Computed values

Calculations on BNH (space group P3m1) with the Bethe-Salpeter equation (on r²SCAN's bands) yield a Bethe-Salpeter binding energy Eb of the first singlet exciton of 0.373 eV, an energy of the first bright exciton relative to the lowest singlet exciton of 211 meV and a total oscillator strength f_tot of the first bright exciton of 8.27 per nm³.
Calculations on LaRhSi3 (space group I4mm) with LDA yield an atomic volume of 17.4 Å3/atom.
With r²SCAN+D4, we obtain for claudetite (arsenious oxide) a static dielectric constant κ of 7.1. Measurements on As2O3 (senarmontite type, Fd-3m) find a static permittivity of 3.3.
With optB86b-vdW, we obtain for MgB2C2 (space group R-3m) an atomic volume of 8.8 Å3/atom.
Calculations on Pb2DyTaO6 (space group R3) with HSE06 (remark: 4f levels left out) yield a calculated minimum vertical gap between the valence and conduction bands of 4.06 eV.
With GW (G0W0 from PBE), we obtain for YBi2O4Cl (space group P4/mmm) a calculated VBM–CBM gap of 2.12 eV. When it is measured, the optical gap is 2.5 eV (from a Tauc plot that assumes an indirect gap, at an unstated temperature, by diffuse reflectance, on a powder).
Calculations on Cu3Ga3Te2I8 (space group C222) with a calculation of effective masses (r²SCAN on HSE06+D3's structure, without spin-orbit coupling) yield a mean hole effective mass mh* of 1.12 m0, an electron density-of-states effective mass of 0.41 m0, a minimum directional electron effective mass of 0.35 m0, a largest principal value of the conduction-band effective mass tensor of 0.65 m0, an energy separation to the next conduction band at the CBM of 0.21 eV and a valence-band DOS effective mass of 2.74 m0.
Calculations on orthorhombic MnP (space group Pnma) with r²SCAN yield a largest local moment of 2.25 Bohr magnetons, a saturation magnetisation μ_0M_s of 0.00 T, a magnitude of the spin polarization at the Fermi level of 0.0 % and a min(E_non-FM) − EFM of -26.2 meV per magnetic atom. When it is measured, the ordered moment is 1.29 μB (for Mn) and the saturation moment per atom is 0.65 μB (saturation moment per Mn atom).
With r²SCAN+rVV10, we obtain for PrRh2IrB2 (space group Cccm) a current spin polarisation (positive for majority spin) of 0.0 %, a r.m.s. velocity on the Fermi surface of 4.79 10⁵ m/s, a lowest Drude plasma frequency in any crystal direction of 3.00 eV, a resistivity scaling figure of merit ρ0 × λ of 12.2 10⁻¹⁶ Ω m², a ρλ figure of merit along the optimum axis of 6.0 10⁻¹⁶ Ω m² and a resistivity times electron mean free path along the axis where the product is largest of 26.5 10⁻¹⁶ Ω m².
Calculations on Ba3Ir(CN)3 (space group P-6) with r²SCAN yield an E_form of -0.57 eV per atom.
With PBEsol, we obtain for MgZnSe2 (space group P3m1) (under biaxial strain of -1% in the (0001) plane) a me* of 0.13 m0.
With r²SCAN+rVV10, we obtain for BaTaN2 (space group P4/nmm) a crystal density of 8.49 g/cm3, a decomposition energy (negative if stable) of 146 meV atom⁻¹, a cohesive energy Ec of 6.28 eV per atom and a Fermi-level density of states of 0.55 per eV per atom.
Calculations on PtAu2Al6 (space group P-3m1) with r²SCAN yield a net magnetic moment μ of 0.00 Bohr magnetons per atom.
With PBEsol, we obtain for ZrRuPtSi2 (space group I-4m2) (in the unit cell of ZrRuNiSi2) a density of states within about 0.2 eV of the Fermi energy of 0.345 states/eV per atom.
With r²SCAN, we obtain for Ca2Ag9Al8 (space group R-3m) a crystal density of 6.04 g/cm3, a cohesive energy Ec of 3.26 eV per atom and a Fermi-level density of states of 0.36 per eV per atom.
With PBE, we obtain for LiNCO (space group R3m) (remark: doubtful) a harmonic average of the effective mass of holes over crystal directions of 2.226 m0.
With r²SCAN, we obtain for CeMnO3 (space group Pnma) a calculated VBM–CBM gap of 0.00 eV.
Calculations on VBr2 (vanadium dibromide) (space group Pnn2) with r²SCAN+rVV10 yield a crystal density of 4.76 g/cm3, a decomposition energy (negative if stable) of 55 meV atom⁻¹ and a cohesive energy Ec of 3.86 eV per atom. Experiment gives VBr2 (P-3m1) a density of 4.58 g/cm³ (298 K) and a cohesive energy of 3.81 eV per atom (heats of formation).
Calculations on PdTl2 (space group I4/mcm) with PBEsol yield an ω_log of 7.1 meV, a London penetration depth λL in the clean limit of 47 nm, an intrinsic coherence length ξ0 of 760 nm and a product λ⟨ω²⟩ of EPC constant and mean square phonon frequency of 38 meV².
Calculations on Fe2VGa (space group Fm-3m) with r²SCAN yield a largest local moment of 2.19 Bohr magnetons, a saturation magnetisation μ_0M_s of 0.00 T, a magnitude of the spin polarization at the Fermi level of 0.0 % and a min(E_non-FM) − EFM of -70 meV per magnetic atom.
Calculations on Ta3Os5 (space group Cmmm) with PBE yield an atomic volume of 15.8 Å3/atom.
Calculations on Si3Cl4F6 (space group P-1) with r²SCAN+rVV10 yield an atomic volume of 20.3 Å3/atom.
With PBEsol, we obtain for InGaBN3 (space group Imm2) (remark: doubtful) a static dielectric constant κ of 21.8.
Calculations on Fe3CdAlB3 (space group Cmcm) with r²SCAN (remark: the magnetic order is undecided) yield a largest local moment of 2.01 Bohr magnetons, a saturation magnetisation μ_0M_s of 0.00 T, a magnitude of the spin polarization at the Fermi level of 0.0 % and a min(E_non-FM) − EFM of -3 meV per magnetic atom.